We ran r²SCAN+rVV10 on a learned potential's paths on La interstitial migration in LaTe3 (Cmcm, orthorhombic) (path: the easiest) and found that its migration barrier is 0.10 eV.
We ran rVV10 on SnSe2 (Fd-3m, cubic) (remark: doubtful: the gap is so narrow that the bands may be crossed or inverted) and found that its computed Eg is 0.0 eV. Experiment gives SnSe2 (P-3m1) a band gap of 1.2 eV (300 K, optical absorption).
We ran r2SCAN meta-GGA on monoclinic Ag2CO3 ((010)-plane biaxial strain: +1.5%) and found that its lowest optical-branch frequency at the BZ center (negative for an imaginary mode) is 12.66 1/cm.
We ran DFT (PBEsol) on AuCa2O2Br (R-3m, rhombohedral) (remark: doubtful) and found that its direction-averaged hole mass mh (harmonic mean) is 6.795 m_0.
We ran r2SCAN meta-GGA on NiMgLa (P-62m, hexagonal) and found that its density of states at the Fermi level is 0.77 per eV per atom.
We ran r2SCAN meta-GGA on the (100) surface of ordered W0.25Mo0.75 (P4/mmm, tetragonal) (terminated by half a plane of Mo, with WMo beneath) and found that its E_surf is 3.7 J/m².
When Au2CuIn (Pmmn) is calculated with PET-OMAD-S (machine-learned potential), the mean atomic volume is 17 Å3/atom.
We ran r²SCAN+U on Ce3LiNa4O8 (R-3m, rhombohedral) and found that its ΔEf is -2.8 eV/atom.